compound & space group & system & experiment & method & cell volume per atom [Å³ per atom] \\
\hline
ScTlSe2 & R-3m & - & - & r2SCAN meta-GGA & 26 \\
cubic CoSe2 & Pa-3 & - & volume 16.76 Å³/atom (diffraction) & DFT (PBEsol) & 16 \\
ScNiSi₃ & Cmmm & - & - & r2SCAN meta-GGA & 15 \\
CuAu-type In₀.₅Ga₀.₅P & - & - & - & DFT (PBEsol) & 23 \\
K₂SnSe₃ & Pnma & - & - & r2SCAN+rVV10 & 31 \\
ZnCu & R3̄m & - & ZnCu (Pm-3m): volume 12.77 Å³/atom (diffraction) & PET-OMAD-S (machine-learned potential) & 12 \\
cubic BAs & F-43m & - & volume 13.63 Å³/atom (diffraction) & PBE+D3 & 14 \\
OsIr₇Al₈ & Pm3̄m & - & - & r2SCAN meta-GGA & 13 \\
K₂SiAs₂ & Ibam & - & - & HSE06 hybrid DFT & 30 \\
K2Mg2BiSb & P4/nmm & - & - & rev-vdW-DF2 & 32 \\
RbS & Pbam & - & RbS (R-3m): volume 39.38 Å³/atom (diffraction) & r2SCAN+rVV10 & 29 \\
ordered Si₀.₅Ge₀.₂₅Sn₀.₂₅ & P4̄m2 & - & - & GFN1-xTB (tight binding) & 25 \\
K₂MnTe₂ & Ibam & - & volume 36.25 Å³/atom (diffraction) & r2SCAN meta-GGA & 36 \\
YLuV₂O₈ & I4̄m2 & - & - & DFT (PBEsol) & 13 \\
Sr2NH & R-3m & - & - & DFT (PBEsol) & 19 \\
β-cadmium(II) hydroxide & - & - & Cd(OH)2 (Cm): volume 9.85 Å³/atom (diffraction) & r2SCAN meta-GGA & 10 \\
α-magnesium dihydride & - & at a pressure of 2.5 GPa & MgH2 (P42/mnm) at ambient pressure: volume 10.27 Å³/atom (diffraction) & rev-vdW-DF2 & 10 \\
TaNb₂N₃ & P3̄m1 & - & - & DFT (PBE) & 11 \\
ordered Mg₀.₅Zn₀.₅F₂ & I4₁md & - & - & DFT (PBEsol) & 11 \\
KSnBO₃ & P3̄m1 & - & - & r2SCAN meta-GGA & 16 \\
EuScF₅ & Immm & - & - & r2SCAN meta-GGA & 18 \\
GdRh₆Sb₄ & P6̄m2 & - & - & r2SCAN meta-GGA & 18 \\
HfNiSi & Pnma & - & - & r2SCAN meta-GGA & 14 \\
L10 AuCu & P4/mmm & - & volume 14.39 Å³/atom (diffraction) & r2SCAN meta-GGA & 15 \\